Simulation summary

r²SCAN+rVV10 run on CsAgYBr5 (C2/c) finished: energy above the convex hull = 56 meV per atom, cohesive energy = 3.64 eV per atom, density ρ = 4.22 g cm⁻³
DFT (r2SCAN) run on Hf3Ni4As4 (I-42m) finished: energy above the convex hull = 31 meV per atom, cohesive energy = 5.23 eV per atom, density ρ = 9.43 g cm⁻³, formation energy per atom including spin-orbit coupling = -0.762 eV per atom
r²SCAN+rVV10 run on Cs2ReBr5F (I4mm) finished: energy above the convex hull = 32 meV per atom, cohesive energy = 3.49 eV per atom, density ρ = 4.94 g cm⁻³, formation energy per atom including spin-orbit coupling = -1.495 eV per atom
DFT (r2SCAN) run on K2CaMgF6 (P4/mmm) finished: energy above the convex hull = 32 meV per atom, cohesive energy = 4.70 eV per atom, density ρ = 2.87 g cm⁻³
DFT (r2SCAN) run on Rb3KTc2O8 (P-3m1) finished: energy above the convex hull = 8 meV per atom, cohesive energy = 4.57 eV per atom, density ρ = 3.73 g cm⁻³
r²SCAN+rVV10 run on AgPdSbSe3 (P212121) finished: energy above the convex hull = 22 meV per atom, cohesive energy = 3.36 eV per atom, density ρ = 6.71 g cm⁻³, formation energy per atom including spin-orbit coupling = -0.265 eV per atom
r²SCAN+U+rVV10 run on K2InTiCl6 (P-1) finished: energy above the convex hull = 39 meV per atom, density ρ = 2.65 g cm⁻³
r²SCAN+rVV10 run on C14H20N2O3 (C2) finished: energy above the convex hull = 154 meV per atom, cohesive energy = 4.67 eV per atom, density ρ = 1.41 g cm⁻³
r²SCAN+rVV10 run on C16H15N3O2 (P-1) finished: energy above the convex hull = 159 meV per atom, cohesive energy = 5.12 eV per atom, density ρ = 1.48 g cm⁻³
DFT (r2SCAN) run on Ga27As26N (P1) finished: energy above the convex hull = 28 meV per atom, cohesive energy = 3.32 eV per atom, density ρ = 5.33 g cm⁻³
r²SCAN+rVV10 run on α-phosphorus heptasulfide finished: energy above the convex hull = 0.0 meV per atom, cohesive energy = 3.47 eV per atom, density ρ = 2.21 g cm⁻³ [expt.: density 2.19 g/cm³]
DFT (r2SCAN) run on KLiSiP2 (C2/m) finished: energy above the convex hull = 51 meV per atom, cohesive energy = 3.34 eV per atom, density ρ = 2.04 g cm⁻³
DFT (r2SCAN) run on ferroelectric strontium bismuth niobate finished: energy above the convex hull = 0.0 meV per atom, cohesive energy = 5.69 eV per atom, density ρ = 7.13 g cm⁻³, formation energy per atom including spin-orbit coupling = -2.429 eV per atom [expt.: density 7.293 g/cm³ (orthorhombic Aurivillius, ceramic, X-ray density, XRD Rietveld refinement)]
r²SCAN+rVV10 run on GdPSeS3 (P-1) finished: energy above the convex hull = 26 meV per atom, cohesive energy = 4.44 eV per atom, density ρ = 4.04 g cm⁻³
DFT (r2SCAN) run on Na2SrUS4 (I-4m2) finished: energy above the convex hull = 48 meV per atom, cohesive energy = 4.51 eV per atom, density ρ = 4.23 g cm⁻³, formation energy per atom including spin-orbit coupling = -1.855 eV per atom
r²SCAN+rVV10 run on Cs2HgBr4 (cesium tetrabromomercurate(II)) (P21/c) finished: energy above the convex hull = 3 meV per atom, cohesive energy = 2.61 eV per atom, density ρ = 4.76 g cm⁻³, formation energy per atom including spin-orbit coupling = -1.436 eV per atom
r²SCAN+U run on ZnCr2TiO6 (R3) finished: energy above the convex hull = 70 meV per atom, density ρ = 5.19 g cm⁻³
r²SCAN+rVV10 run on AgUBr6 (P-31m) finished: energy above the convex hull = 5 meV per atom, cohesive energy = 3.44 eV per atom, density ρ = 5.23 g cm⁻³, formation energy per atom including spin-orbit coupling = -1.195 eV per atom
r²SCAN+rVV10 run on 3R-molybdenum disulphide finished: energy above the convex hull = 0.0 meV per atom, cohesive energy = 5.04 eV per atom, density ρ = 4.91 g cm⁻³ [expt.: density 5.0098 g/cm³ (3R, single crystal); MoS2 (P63/mmc): cohesive energy 5.13 eV per atom (heats of formation)]
r²SCAN+U run on Sr2Mn(PO4)(P2O7) (P21/c) finished: energy above the convex hull = 0.0 meV per atom, density ρ = 3.85 g cm⁻³
r²SCAN+rVV10 run on C6H19N4O7P (P21) finished: energy above the convex hull = 80 meV per atom, cohesive energy = 4.32 eV per atom, density ρ = 1.63 g cm⁻³
r²SCAN+rVV10 run on C28H20N4O10 (P-1) finished: energy above the convex hull = 302 meV per atom, cohesive energy = 5.25 eV per atom, density ρ = 1.66 g cm⁻³
r²SCAN+rVV10 run on FrEuBr3 (Cmcm) finished: energy above the convex hull = 12 meV per atom, density ρ = 5.35 g cm⁻³, formation energy per atom including spin-orbit coupling = -2.196 eV per atom
r²SCAN+rVV10 run on Sr2AuP (Fm-3m) finished: energy above the convex hull = 61 meV per atom, cohesive energy = 3.85 eV per atom, density ρ = 6.43 g cm⁻³, formation energy per atom including spin-orbit coupling = -1.014 eV per atom
DFT (r2SCAN) run on cubic perovskite CsHgF3 (Pm-3m) finished: energy above the convex hull = 0.0 meV per atom, cohesive energy = 2.96 eV per atom, density ρ = 6.72 g cm⁻³, formation energy per atom including spin-orbit coupling = -2.191 eV per atom
r²SCAN+rVV10 run on C24H16CuF6O4 (P-1) finished: energy above the convex hull = 259 meV per atom, cohesive energy = 5.19 eV per atom, density ρ = 1.84 g cm⁻³
DFT (r2SCAN) run on LaRhF6 (Fm-3m) finished: energy above the convex hull = 105 meV per atom, cohesive energy = 4.89 eV per atom, density ρ = 3.73 g cm⁻³
DFT (r2SCAN) run on Sr2SmCu2GaO7 (Ima2) (remark: 4f levels left out) finished: energy above the convex hull = 0.0 meV per atom, density ρ = 6.17 g cm⁻³, total magnetic moment without the 4f contribution = 0.00 μB per formula unit
r²SCAN+rVV10 run on Ca3In2Cl8 (C2/m) finished: energy above the convex hull = 49 meV per atom, cohesive energy = 3.93 eV per atom, density ρ = 2.57 g cm⁻³
DFT (r2SCAN) run on Ba2Cu3O4F2 (I4/mmm) finished: energy above the convex hull = 39 meV per atom, cohesive energy = 4.69 eV per atom, density ρ = 5.84 g cm⁻³
r²SCAN+rVV10 run on Ag8SiTe6 (Pmn21) finished: energy above the convex hull = 0.0 meV per atom, cohesive energy = 3.10 eV per atom, density ρ = 7.16 g cm⁻³, formation energy per atom including spin-orbit coupling = -0.077 eV per atom [expt.: Ag8SiTe6 (F-43m): formation enthalpy -229.4 kJ/mol (table lists minus the enthalpy); Ag8SiTe6 (γ, cubic, F-43m): density 7.23 g/cm³ (298 K)]
DFT (r2SCAN) run on Sr2LaBiO6 (C2/m) finished: energy above the convex hull = 21 meV per atom, cohesive energy = 5.26 eV per atom, density ρ = 6.40 g cm⁻³, formation energy per atom including spin-orbit coupling = -2.527 eV per atom